First-principles data

- Sr2CaPtO6 (space group P2_1/c), T = 600 K: r²SCAN phonon frequency at 50% of cumulative κ_lat (grain size 100 nm) 56 cm-1, phonon frequency at 90% of cumulative κ_lat (grain size 100 nm) 220 cm-1
- B2 MnZn (space group Pm-3m): r²SCAN minimum swap energy ΔE_swap over pairs of unlike atoms 0.72 eV
- Ba2YFeO5 (space group Cmc2_1): r²SCAN mean combined spin moment of each Fe atom and the polarization it induces 4.84 μ_B
- CoRuAl2 (space group P4/mmm): r²SCAN plasma frequency 4.76 eV, v_F,rms 4.69 ×10⁵ m/s, ρλ 11.5 ×10⁻¹⁶ Ω m², lowest Drude plasma frequency 4.23 eV, Drude plasma energy (maximum over directions) 5.00 eV, product of resistivity and electron mean free path along the most favourable axis 10.4 ×10⁻¹⁶ Ω m²
- TaTe2 (space group C2/m), (101) surface, top layer Te, then Te, Ta, Te and Ta: r2SCAN+rVV10 outward relaxation of surface Te atoms relative to the slab center -0.82 angstrom
- beta-CaSiO3 (space group P-1), erbium substitutional on calcium (Er_Ca), 2i site at (0.03, 0.25, 0.01), under the growth conditions most favorable for the defect: r2SCAN with HSE06 band edges defect formation energy of the +1 charge state for E_F at the valence band edge -4.08 eV, defect formation energy of the -1 charge state for E_F at the valence band edge 8.10 eV
- Ca4SnTe5 (space group I4/mmm), strontium substitutional on calcium (Sr_Ca) (site 1 of 2), 12.5% Sr doping: OFR2 computed largest spacing between adjacent energy levels near the Fermi level 0.836 eV, computed energy of the lowest unoccupied state relative to the highest occupied state 0.836 eV
- Sc4C3 (space group I-43d): r²SCAN K/μ 1.69, longitudinal wave velocity 7.44 km s⁻¹, transverse wave speed c_T 4.28 km s⁻¹, average acoustic velocity 4.75 km s⁻¹, Debye temperature T_D 596 K, lower limit of lattice thermal conductivity 1.6 W/mK
- Ag2InAlO4 (space group P-3m1), silicon substitutional on aluminum (Si_Al), equilibrated with the crystal's decomposition phases: r2SCAN with HSE06 band edges (remark: further charges may be stable) defect formation energy of the 0 charge state for E_F at the valence band edge 2.62 eV
- TmAlCO (space group P6_3mc): r²SCAN (remark: 4f levels left out) computed band gap 1.77 eV
- BeCdSi2As4 (space group I-4), T = 600 K: r²SCAN κ_lat (a axis) 7.7 W/mK, b-direction phonon thermal conductivity k_ph 7.7 W/mK, κ_L along c 6.2 W/mK
- NaAgGa2S4 (space group I-42m): HSE06 V/N 22.2 Å³ per atom
- YScTeO6 (space group P-31c), mobile electrons: HSE06 with spin–orbit coupling S (900 K, doping 1e+18 cm⁻³) -775 μV K⁻¹, S (900 K, doping 1e+19 cm⁻³) -577 μV K⁻¹, S (900 K, doping 1e+20 cm⁻³) -379 μV K⁻¹, S (900 K, doping 1e+21 cm⁻³) -185 μV K⁻¹
- SrAg2SiSe2S2 (space group C2), (10-1) surface, top layer Se, then S, from the bulk band edges: r²SCAN surface electron affinity (EA) 4.01 eV
- SbSBr (space group Pnma): LDA V/N 24.7 Å³ per atom [experimental value: volume 26.18 Å³/atom (diffraction)]
- Fe13Ge3 (space group Pm-3m), (001) in-plane biaxial strain of +1.5%, no out-of-plane cell relaxation: r²SCAN computed band gap 0.00 eV
- FrZnBi (space group P-6m2): r2SCAN+rVV10 reflection dip wavelength λ_dip 420 nm, R_min at the reflectivity dip 37 %
- Ca2Ge(PO4)2·2H2O (space group P-1): HSE06 computed band gap 5.19 eV
- HfIrAs (space group Pnma), (210) surface: r2SCAN+rVV10 E_surf 1.48 J m-2
- NaLiMgSe2 (space group P3m1): r²SCAN mean Bader effective charge Q_B of Na 0.86 e, mean Bader effective charge Q_B of Li 0.88 e, mean Bader effective charge Q_B of Mg 1.64 e, mean Bader effective charge Q_B of Se -1.69 e
- Heusler Ru2MnGa: r2SCAN+D3 (remark: in its own antiferromagnetic order) net magnetization 0.00 μB/atom
- Sc2ZrAuCu2Al3 (space group Amm2): PET-OMat-S (machine-learned potential) lowest ω_opt(Γ) (< 0 if imaginary) 103.5 cm-1
- BiScO4 (space group P2/c): r²SCAN Sc quadrupolar coupling constant C_Q (absolute value) 9.64 MHz, highest NQR transition frequency for Sc 2.02 MHz
- Ba2CuGa7 (space group P-4m2): r²SCAN Fermi-level density of states 0.27 per eV per atom
- WMo6 (space group C2/m), (001) plane strained biaxially by +0.8%: PET-OMat-S (machine-learned potential) strain energy E_s 2.499 meV atom⁻¹, average in-plane normal stress (+ tensile, − compressive) 3.130 GPa
- TiPt2S5Se (space group Cm): PET-OMat-S+D3(BJ) (machine-learned potential) V/N 18.3 Å³ per atom
- MgAu6Al5 (space group Cmmm): r²SCAN plasma frequency 7.52 eV, v_F,rms 11.6 ×10⁵ m/s, ρλ 10.8 ×10⁻¹⁶ Ω m², lowest Drude plasma frequency 7.32 eV, Drude plasma energy (maximum over directions) 7.66 eV, product of resistivity and electron mean free path along the most favourable axis 10.4 ×10⁻¹⁶ Ω m²
- W0.25Mo0.75Te2/PtTeS heterobilayer: r2SCAN+rVV10 with HSE06 band edges (remark: unreliable, as it has next to no gap; this method failed a lab check: barrier for holes) band offset VBM(PtTeS) − VBM(Mo0.75W0.25Te2) -0.988 eV
- Bi8Ge7MoTe20 (space group Cm): r2SCAN+rVV10 (remark: the magnetic order is undecided) largest atomic magnetic moment 2.30 μ_B, saturation magnetization 0.04 T, absolute spin polarisation at the Fermi level 41 %, energy of the lowest non-ferromagnetic order relative to the ferromagnetic state 2 meV per magnetic atom
- MnCu2Pt2Pd4 (space group Imm2): mBEEF density of states within about 0.2 eV of the Fermi energy 0.611 states/eV per atom, spin polarization near E_F 4.35 %, maximum local spin moment 4.056 μ_B
- film of YIr2(111) on SrAl4O7(100): r2SCAN+rVV10 smallest cross-interface atomic separation 2.14 angstrom
- Ir3Ge4 (space group C2/m): r²SCAN unscreened Drude ħω_p 4.36 eV, lowest principal unscreened plasma frequency 2.95 eV, energy of the lowest-lying plasmon 20.31 eV, solar absorptance at zero transmittance 53 %, T_vis of a 10 nm film 28 %, hyperbolic spectral bandwidth Δ(ħω) 0.00 eV